Computed values

Co3Ni (Pm-3m), double counting: fixed, bands: r2scan, kelvin: 600 by r²SCAN+DMFT at 600 K with a fixed double counting → smaller of the magnetic-ion shares of the valence and conduction band edge states in DMFT, taken as 0 when no gap exists or a wide band sets it 0.00 %
cesium mercury cadmium fluoride Cs₂HgCdF₆ (Fm3̄m, No. 225) by r²SCAN shifted to the HSE06 gap → E_onset (direct absorption, α = 10/μm) 5.83 eV, direct optical absorption coefficient α at λ = 589 nm 0.00 per μm, limiting efficiency of a 0.5-micrometre-thick solar cell based on the direct absorption spectrum 0.0 %
La₃Cu₂Al₃ intermetallic (Cmcm, No. 63), (001) slab, LaAl-terminated, with La beneath by r2SCAN → work function φ 2.9 eV
TiVGa2 (P4/mmm) by r2SCAN → N(E_F) 0.47 per eV per atom
NbAu intermetallic (P4/mmm, No. 123) by r2SCAN → Nb-site V_zz 4.90 ×10²¹ V/m², (V_xx − V_yy)/V_zz at the Nb site 0.00, absolute value of the nuclear quadrupole coupling constant of niobium 37.9 MHz, frequency of the uppermost Nb NQR line 6.31 MHz
chalcopyrite AlAgSe₂ (I4̄2d, No. 122), with r2SCAN cell and atomic positions by HISS → computed bandgap energy 2.8 eV; vs lab value: band gap = 2.55 eV
LiNbO3-type ZnTiO3 (R3c), -1.5% biaxial strain in the (0001) plane by LDA → mean atomic volume 10 Å³/atom
lithium cadmium chloride LiCdCl₃ (P2₁/m, No. 11) by the RPA on the volume (on r²SCAN's orbitals) → volume in the random-phase approximation 23.07 Å³/atom
zinc-blende ZnSe (F4̄3m, No. 216), point defect Tiᵢ by r²SCAN with HSE06 band edges (remark: further charges may be stable) → zero-phonon energy for hole capture at a centre of charge +1 1.41 eV, E_rel (h⁺ capture at q = +1) 0.28 eV, average phonon energy ⟨ħω⟩ for hole trapping at a defect of charge +1 24 meV, lower bound on the electron–phonon coupling strength (Huang–Rhys S) for hole capture at defect charge +1 11.4, photoluminescence peak energy for radiative recombination of a valence-band hole with the defect in charge state +1 1.13 eV
Ti₂Ir₃Rh₃ intermetallic (P6̄m2, No. 187), point defect V(Rh)×, 24-atom simulation cell, with respect to the elemental phases by r²SCAN+rVV10 → energy of formation 2.6 eV
(011̄)-oriented Ca₂BaGe₃O₉ surface (P1̄, No. 2), terminated by 2 O, with CaO beneath, from the bulk band edges by HSE06 → E_vac − E_CBM 2.6 eV
La₃Ir₂Ga₄ intermetallic (C2/m, No. 12) by r2SCAN → ε_1 at 633 nm -4.6, dielectric loss factor ε″ at 633 nm wavelength 14
Pd2AuIn (P4/mmm) by LDA → N(E) within ~0.2 eV of E_F 0.172 states/eV per atom, average v_F 6.272 10⁵ m/s
P42/mnm SnO2(110) on P63mc ZnO(10-10) by r²SCAN+rVV10 with HSE06 band edges → valence band step from ZnO to SnO₂ -1.29 eV, conduction band step from ZnO to SnO₂ -0.960 eV; vs lab value: the interface of ZnO with SnO2: valence band offset = 0 eV (in size)
monoclinic TiBa₂O₄, point defect Al(Ti) by r²SCAN with HSE06 band edges (remark: further charges may be stable) → unpaired electron count at charge 0 1, unpaired electron count at charge -1 0.00
lanthanum iridium antimonide LaIrSb (I4₁md, No. 109) by r²SCAN+rVV10 → average imaginary part of the interband relative permittivity (800–2500 nm) 23
AlGeO₂ (R3̄m, No. 166) by r²SCAN with the coupling to phonons → linear specific heat coefficient γ_el (r2SCAN, incl. any SOC correction) 1.45 mJ/(mol K²)
Ba2FeUO6 (Fm-3m) by r²SCAN+U → average on-site force constant of Ba 90 N/m, average on-site force constant of Fe 206 N/m, average on-site force constant of U 511 N/m, average on-site force constant of O 135 N/m
GdTiO3Cl (C2/m) by r2SCAN → Gd-site V_zz -20.1 ×10²¹ V/m², (V_xx − V_yy)/V_zz at the Gd site 0.51, absolute value of the nuclear quadrupole coupling constant of gadolinium 617 MHz, frequency of the uppermost Gd NQR line 322 MHz, Ti-site V_zz 3.86 ×10²¹ V/m², (V_xx − V_yy)/V_zz at the Ti site 0.47
lanthanum cobalt germanide LaCoGe₃ (I4mm, No. 107) by r²SCAN0 → net spin moment 0.1 μB per atom
neodymium titanium oxide Nd₂Ti₄O₁₁ (C2/c, No. 15) by r2SCAN → Nd 5d orbital occupancy per atom 1.1, occupied Nd 5d band center relative to the valence band maximum -2.49 eV, Ti 3d orbital occupancy per atom 2.0, occupied Ti 3d band center relative to the valence band maximum -2.71 eV, O 2p orbital occupancy per atom 4.9, occupied O 2p band center relative to the valence band maximum -1.88 eV
SrB₂F₈ (C2/m, No. 12) by r2SCAN → shear modulus 15.4 GPa, Young's modulus 41.9 GPa, transverse contraction ratio 0.36, ρ 3.45 g/cm3, bulk modulus under hydrostatic loading 47.1 GPa, universal anisotropy factor A_U 23
Tm(OH)2Cl (Pnma) by r²SCAN+rVV10 → average Bader volume per Tm atom 12.2 Å³, average Bader volume per O atom 12.6 Å³, average Bader volume per H atom 2.0 Å³, average Bader volume per Cl atom 25.7 Å³
rubidium sodium iodide RbNaI₂ (R3̄m, No. 166) by HSE06 → computed bandgap energy 4.7 eV